La2Ir2Ag (Immm), using the La2Ir2Cu cell parameters; HSE03; mean density of states in a window of roughly ±0.2 eV centred on EF: 0.544 states/eV per atom
IrNiZn6 (Pmm2); r2SCAN+rVV10; mean density of states in a window of roughly ±0.2 eV centred on EF: 0.317 states/eV per atom
MgCd8 (I4/mmm); r2SCAN+D3(BJ); mean density of states in a window of roughly ±0.2 eV centred on EF: 0.336 states/eV per atom
Mg4PdAg2 (R-3m); DFT (PBEsol); mean density of states in a window of roughly ±0.2 eV centred on EF: 0.355 states/eV per atom
B19 TiAu, uniaxial [010] strain of +1.5%; DFT (LDA); mean density of states in a window of roughly ±0.2 eV centred on EF: 1.268 states/eV per atom; Fermi-surface average of vF: 2.407 10⁵ m/s; spin polarization ratio near the Fermi energy: 3.95 %; largest atomic spin magnetic moment: 0.289 μ_B [experiment: unstrained TiAu (orthorhombic Pmma): ordered moment 0.15 μB (for Ti, neutron diffraction)]
WSn2S2Se4 (P3m1); rVV10+SOC; mean density of states in a window of roughly ±0.2 eV centred on EF: 0.284 states/eV per atom
Sc2Pd3Ag (P4mm), +2% (001) biaxial strain; HLE17; mean density of states in a window of roughly ±0.2 eV centred on EF: 0.596 states/eV per atom
Hf2TiRh3 (P4/mmm); SCAN+rVV10; mean density of states in a window of roughly ±0.2 eV centred on EF: 0.887 states/eV per atom